First-principles data

NiSn4 (I4/mmm), -2.4% biaxial strain in the (001) plane / GGA-PBEsol (remark: doubtful) / total energy per atom referenced to zero strain: 14.41 meV atom⁻¹
Mg2Al4Si5O18 (Cccm), (111) surface, ending in half a plane of O over MgO / r²SCAN / surface energy: 1.7 J m-2
B20-type manganese monogermanide, neutral germanium-site vacancy, Ge-rich limit / r²SCAN / formation energy without structural relaxation: 0.98 eV / ΔM_tot: 0.6 Bohr magnetons
trigonal lithium strontium oxide Li2SrO2 (P-3m1, No. 164) / MACE-MPA-0 (machine-learned potential) / atomic volume: 12 Å^3/atom
monoclinic magnesium cobalt sulfide Mg5CoS6 (C2/m, No. 12) / HSE / net spin moment: 0.2 μ_B/atom
tetragonal ZrP2S8 (P-4n2, No. 118) / r2SCAN+rVV10 / Vzz(Zr): -4.98 ×10²¹ V/m² / ηQ(Zr): 0.10 / absolute value of the nuclear quadrupole coupling constant of zirconium: 21.2 MHz / highest pure quadrupole resonance frequency of zirconium: 6.35 MHz / Vzz(P): -3.95 ×10²¹ V/m² / ηQ(P): 0.63
tetragonal titanium phosphide Ti4P5 (I4/m, No. 87) / GGA-PBEsol / formation energy from the elements: -1.0 eV per atom
trigonal ZrAs2O6F2 (P-3m1, No. 164) / HSE06+D3 / atomic volume: 15 Å^3/atom
O3-NaScO2 (R-3m), at 300 K / r²SCAN / single-grain lattice thermal conductivity κl (a axis, 100 nm grain): 12 W/m·K / κL along b in a single 100 nm grain: 12 W/m·K / c-axis κph within one 100 nm crystallite: 4.6 W/m·K
cubic cesium strontium cobalt fluoride Cs2SrCoF6 (Fm-3m, No. 225) / r2SCAN+U / distance to the convex hull: 14 meV atom⁻¹ / ρ_calc: 4.89 g/cm3
Fe3Pt (Fm-3m), (110) surface, ending in Fe3Pt over Fe3Pt / r²SCAN / mean of the two principal surface stresses (tension positive): 2.7 N/m
hexagonal sodium barium iridium oxide NaBa3Ir2O9 (P6_3/mmc, No. 194) / r²SCAN / distance to the convex hull: 0.0 meV atom⁻¹ / cohesive energy of the solid: 5.10 eV per atom / ρ_calc: 7.37 g/cm3 / DFT+SOC formation energy: -1.976 eV per atom
Na2AgPdO4 (P2/m) / HSE / maximum magnitude of the atomic-sphere moment μ(Ag): 0.46 Bohr magnetons / maximum magnitude of the atomic-sphere moment μ(O): 0.26 Bohr magnetons
PtGeTe (P213) / HSE / calculated minimum direct band gap: 0.89 eV
TiCrRhZn (F-43m) / r²SCAN / average Bader volume of Ti: 10.0 Å³ / average Bader volume of Cr: 12.8 Å³ / average Bader volume of Rh: 20.3 Å³ / average Bader volume of Zn: 13.1 Å³
Zr6CuZn (Pm-3) / r²SCAN / modulus of rigidity: 44.9 GPa / elastic modulus (E): 117 GPa / Poisson ratio (ν): 0.31 / ρ_calc: 6.90 g/cm3 / bulk modulus (K): 102 GPa / universal anisotropy index (5G_V/GR + KV/KR − 6): 0.46
cubic Sm (samarium metal) (Fm-3m, No. 225) / r²SCAN / Sm 5d orbital occupancy per atom: 2.2 / Sm 5d-band center vs. EF (occupied states): -0.92 eV
ZnI2 (Ibam), (130) surface / r2SCAN+rVV10 / surface energy: 0.1 J m-2
tetragonal Sr2CaLaIr intermetallic (P4/mmm, No. 123) / r²SCAN / reflectance at a wavelength of 450 nm: 51 % / reflectance at a wavelength of 550 nm: 47 % / reflectance at a wavelength of 633 nm: 57 % / reflectance at a wavelength of 650 nm: 58 %
rhombohedral Al2Ga5As4Sb3 (R3m, No. 160), (10-10) plane strained biaxially by -0.5% / r²SCAN / frequency of the lowest Γ-point optical mode (negative values denote imaginary frequencies): 31.78 cm^-1
cubic TiCoPtAl intermetallic (F-43m, No. 216) / WC / atomic volume: 14 Å^3/atom
non-crystalline germanium-arsenic-selenium (20 at.% Ge, 30 at.% As and 50 at.% Se), holes trapped by the film itself, site-averaged / HSE (remark: this method missed its lab check; a learned potential made the glass) / vertical (Franck–Condon) +1 → 0 transition level above the VBM: 0.76 eV / vertical charge transition level below the CBM, charge +1 to 0: 0.94 eV
MoO(P2O7) (C2/m) / r2SCAN+rVV10 / distance to the convex hull: 0.0 meV atom⁻¹ / cohesive energy of the solid: 5.47 eV per atom / ρ_calc: 3.60 g/cm3
cubic LiIrIn2 intermetallic (Fm-3m, No. 225) / GGA-PBEsol / atomic volume: 17 Å^3/atom [measured: volume = 16.88 Å³/atom (diffraction)]